crystal & symmetry & case & theory & remark & result & experiment \\
\hline
LaMgAg4Zn2 & R-3m & - & DFT-r2SCAN & - & volume per atom 19.8 Å³ per atom & - \\
TeSe$_3$O$_8$ & C2, no. 5 & - & SCAN+rVV10 & doubtful & hole conductivity effective mass (directional harmonic mean) 5.729 m0 & - \\
Sr$_4$BaH$_{10}$ & R-3m, no. 166 & - & DFT-r2SCAN & - & electron occupation of the 5p subshell per barium atom 6.0; band center ε_5p − E$_{VBM}$ of occupied Ba states -12.67 eV; electron occupation of the 1s subshell per hydrogen atom 1.6; band center ε_1s − E$_{VBM}$ of occupied H states -2.16 eV & - \\
wurtzite GaN & P6$_3$mc, no. 186 & Mn–vacancy complex (Mn$_\text{Ga}$–V$_\text{Ga}$) & DFT-HSE06 & shallow levels aren't counted & most positive stable net charge 2 e; minimum stable defect charge q -3 e & - \\
SnNiZr half-Heusler & - & r2SCAN-optimized structure & HISS & - & computed direct band gap 1.39 eV & smallest direct gap = 1.0 eV (half-Heusler, single crystal, optical reflectivity with Kramers-Kronig analysis) \\
MnLu$_2$O$_2$Se$_2$ & P-4m2, no. 115 & - & DFT-r2SCAN & - & minimum Lu–O interatomic distance 2.18 Å; minimum Mn–Se interatomic distance 2.51 Å & - \\
CuLiNaPS$_4$ & I-4, no. 82 & - & DFT-PBEsol & doubtful & hole conductivity effective mass (directional harmonic mean) 1.442 m0 & - \\
MgPt5Zn2 & I4/mmm & - & DFT-r2SCAN & - & ε$_2$^inter(0.5 eV) 129; ε$_2$^inter(0.75 eV) 65; ε$_2$^inter(1 eV) 37; ε$_2$^inter(1.25 eV) 33; ε$_2$^inter(1.5 eV) 34; ε$_2$^inter(2 eV) 30 & - \\
NbSrO$_3$ & R-3c, no. 167 & (11-20)-oriented surface, 11.4 Å slab & DFT-HSE06 & - & density of electronic states g(E) within roughly 0.2 eV on either side of the Fermi level 0.274 states/eV per atom & - \\
Sn$_2$BaP$_2$ & P4$_2$mc, no. 105 & - & r2SCAN with spin–orbit coupling & - & r2SCAN gap with SOC 1.07 eV & - \\
PbPdF$_6$ & R-3, no. 148 & under biaxial strain of +2% in the (0001) plane & G0W0+BSE & - & energy of the first bright exciton 4.563 eV; n$_{BSE}$(589 nm) 1.835 & - \\
Ge$_2$Sb$_2$Se$_5$ & P-3m1, no. 164 & - & HSE06 with spin–orbit coupling & - & intrinsic σ/τ along the a axis at room temperature 5.7 ×10¹⁸ per Ω m s; intrinsic σ/τ along the a axis at 600 K 12 ×10¹⁸ per Ω m s; intrinsic σ/τ along the a axis at 900 K 18 ×10¹⁸ per Ω m s; relaxation-time-normalized electrical conductivity of the undoped crystal parallel to the c axis at room temperature 4.2 ×10¹⁸ per Ω m s; relaxation-time-normalized electrical conductivity of the undoped crystal parallel to the c axis at 600 K 7.6 ×10¹⁸ per Ω m s; relaxation-time-normalized electrical conductivity of the undoped crystal parallel to the c axis at 900 K 10 ×10¹⁸ per Ω m s & - \\
Mg2PbSiAs4 & I-4 & - & HISS & - & computed E$_g$^dir 1.711 eV & - \\
ScY$_2$N$_2$Cl & P6$_3$/mmc, no. 194 & - & r2SCAN, from the Fermi surface & - & mean free-carrier plasma frequency ω$_{pl}$ 2.73 eV & - \\
C40 TaSi$_2$ & - & dilute As impurity & DFT-r2SCAN & it replaces Si; with a chemical potential of -0.22 eV for the replaced atom & enthalpy of dissolution of the solute from its elemental form 0.39 eV & - \\
Cu$_2$GeTeSe$_2$ & Imm2, no. 44 & - & DFT-r2SCAN & - & computed band gap E$_g$ 0.00 eV & - \\
Al$_7$InAs$_7$P & Cm, no. 8 & at a pressure of 6 GPa & DFT-PBEsol & doubtful & m$_e$* 0.31 m0 & - \\
hexagonal La2O3 & P-3m1 & F on O's site next to Sr on La's site & DFT-HSE06 & - & pair binding energy (isolated defects minus complex) for Fermi level in the middle of the gap 0.22 eV; pair binding energy (isolated defects minus complex) for Fermi level at the conduction band minimum -0.03 eV & - \\
K$_2$N$_2$SO$_5$ & Pnma, no. 62 & - & DFT-r2SCAN & - & C$_{11}$ 58.6 GPa; C$_{12}$ 14.4 GPa; C$_{13}$ 18.9 GPa; C$_{22}$ 66.6 GPa; C$_{23}$ 11.7 GPa; C$_{33}$ 67.3 GPa & - \\
Re$_2$WTi & Fm-3m, no. 225 & - & DFT-r2SCAN & - & formation energy from the elements -0.40 eV per atom & - \\
W$_3$Mo & Immm, no. 71 & - & DFT-PBEsol & - & density of electronic states g(E) within roughly 0.4 eV on either side of the Fermi level 0.520 states/eV per atom & - \\
PaTl$_2$Br$_6$ & P2$_1$/c, no. 14 & - & DFT-HSE06 & - & computed band gap E$_g$ 3.23 eV & - \\
HfNiCuIn & P-3m1 & - & DFT-r2SCAN & - & C$_{11}$ 237 GPa; C$_{12}$ 109 GPa; C$_{13}$ 90.3 GPa; C$_{33}$ 229 GPa; C$_{44}$ 61.8 GPa; C$_{14}$ -15.3 GPa & - \\
PdIr$_3$Ca$_2$Si$_4$ & P-4m2, no. 115 & - & DFT-r2SCAN & - & Ca-site V$_{zz}$ 1.74 ×10²¹ V/m²; EFG asymmetry (Ca) 0.24; absolute value of eQV_zz/h at the calcium nucleus 1.72 MHz; highest-frequency Ca NQR line 0.365 MHz; Pd-site V$_{zz}$ 6.55 ×10²¹ V/m²; EFG asymmetry (Pd) 0.00 & - \\
CuSr$_2$Ge$_2$ & C2/m, no. 12 & - & DFT-r2SCAN & - & mean Bader charge on strontium atoms 1.35 e; mean Bader charge on copper atoms -0.43 e; mean Bader charge on germanium atoms -1.13 e & - \\
Au$_9$Zr & C2/m, no. 12 & - & DFT-r2SCAN & - & nearest-neighbour Au–Au distance 2.87 Å; minimum Zr–Au interatomic distance 2.91 Å & - \\
FeCo (110) [Pm-3m]/OsP$_2$ (010) [Pnnm] interface & - & - & r2SCAN+rVV10 & - & minimum interfacial distance 2.15 Å; interfacial dipole energy -0.0363 eV & - \\
GaPt$_4$Y$_2$Ge$_3$ & P-4m2, no. 115 & - & DFT-r2SCAN & - & bulk elastic modulus 146 GPa & - \\
FrGeAt$_3$ & R3m, no. 160 & - & r2SCAN+rVV10 & - & effective mass of holes in the a–b plane 0.26 m0; m$_h$* (∥ c) 0.099 m0 & - \\
K$_3$IrC$_6$N$_6$ & Pbcn, no. 60 & - & DFT-r2SCAN & - & energy separation ΔE to the next valence band 0.00 eV & - \\
V$_3$Si (100) [Pm-3n]/TiNb$_3$O$_6$ (11-20) [R-3] stack & - & - & r2SCAN+rVV10 with HSE06 band edges & this method failed a lab check: a barrier's change between two metals on one substrate & Schottky barrier height for electrons 0.47 eV; Schottky barrier height for holes 0.88 eV & - \\
RhCuNa$_2$F$_8$ & P-1, no. 2 & - & DFT-HSE06 & - & computed band gap E$_g$ 2.49 eV & - \\